Computed values

1. hexagonal vanadium diboride (VB2), external pressure of 15 GPa: PBEsol third-law entropy at 298.15 K 27.771 J/(mol K); vs observed: VB2 (P6/mmm) at ambient pressure: standard entropy = 30.12 J/(mol K) (298.15 K)
2. Y3AlBr3 (Pm-3m), element: Y: PBEsol, harmonic top-to-bottom frequency ratio of the lowest-lying gap in the PBEsol phonon spectrum (1 when there is no gap) 1.63, PBEsol zero-point energy 26.3 meV/atom, vibrational contribution to the entropy at T = 298 K from DFT-PBEsol 273.7 J/(mol K), average Y vibrational frequency (PBEsol) 130 cm^-1, PBEsol average force constant of yttrium 102 N/m, PBEsol rms displacement of Y along one axis at 0 K 0.0413 Å
3. CsRb3I4 (Pm-3m): PBEsol average high-frequency dielectric constant 2.864, mean linear expansion coefficient α at 300 K 40.98 10⁻⁶/K, Grüneisen parameter at 300 K 1.620, heat capacity Cp at 300 K 210.16 J/(mol K), third-law entropy at 298.15 K 484.64 J/(mol K), direction-averaged n(0) 1.692
4. RuIr (P-6m2): PBEsol third-law entropy at 298.15 K 62.40 J/(mol K)
5. CsLuCd2Te4 (P3m1): PBEsol, harmonic, at constant volume vibrational heat capacity at 298 K from PBEsol harmonic phonon calculations 196.0 J/(mol K)
6. NaCl-type cesium fluoride (CsF): PBE mean linear expansion coefficient α at 300 K 43.45 10⁻⁶/K, Grüneisen parameter at 300 K 1.920, heat capacity Cp at 300 K 52.52 J/(mol K), third-law entropy at 298.15 K 97.12 J/(mol K); vs observed: linear thermal expansion coefficient = 32 10⁻⁶/K (298 K), Grüneisen parameter = 1.49 (298.15 K, thermodynamic), heat capacity = 51.1 J/(mol K) (298 K), standard entropy = 92.8 J/(mol K) (298 K)
7. ordered AlP0.75As0.25 (R3m): PBEsol lowest Γ-point phonon frequency excluding acoustic modes (imaginary reported as negative) 67.26 cm^-1, average high-frequency dielectric constant 8.606, mean linear expansion coefficient α at 300 K 3.333 10⁻⁶/K, Grüneisen parameter at 300 K 0.500, heat capacity Cp at 300 K 42.12 J/(mol K), third-law entropy at 298.15 K 45.18 J/(mol K)
8. NaVMoO6 (P3): r²SCAN, harmonic, at constant volume r²SCAN-calculated harmonic lattice heat capacity Cv at 298 K 163.8 J/(mol K)
9. lithium orthothiophosphate (Li3PS4) (P-43m): a learned potential, harmonic, on a structure that the potential relaxed and DFT didn't first phononic band gap edge ratio from a machine-learned interatomic potential (upper/lower, 1 when there is no gap) 1.7, zero-point vibrational energy (ZPVE) from a machine-learning interatomic potential 53.8 meV/atom, harmonic lattice entropy at 298 K from ML force field phonons 200.8 J/(mol K)
10. rock-salt ScAs (Fm-3m): PET-OMAD-S (machine-learned potential) mean linear expansion coefficient α at 300 K 11.27 10⁻⁶/K, Grüneisen parameter at 300 K 1.545, heat capacity Cp at 300 K 47.22 J/(mol K), third-law entropy at 298.15 K 60.16 J/(mol K)
11. Hf2TaGe2 (P4/mbm), element: Ge: a learned potential, harmonic, on a structure that the potential relaxed and DFT didn't first phononic band gap edge ratio from a machine-learned interatomic potential (upper/lower, 1 when there is no gap) 1.27, zero-point vibrational energy (ZPVE) from a machine-learning interatomic potential 30.2 meV/atom, harmonic lattice entropy at 298 K from ML force field phonons 169.0 J/(mol K), Ge phonon band center (MLIP) 212 cm^-1, MLIP-predicted per-axis RMS thermal displacement of Ge atoms at 298 K 0.060 Å
12. Zr2Ti5N8 (C2/m): PET-MAD, by thermodynamic integration melting temperature Tm calculated with a foundation potential 2605 K, uMLIP-predicted latent heat of melting 494 kJ/mol, volume change on melting (universal potential) 10.0 %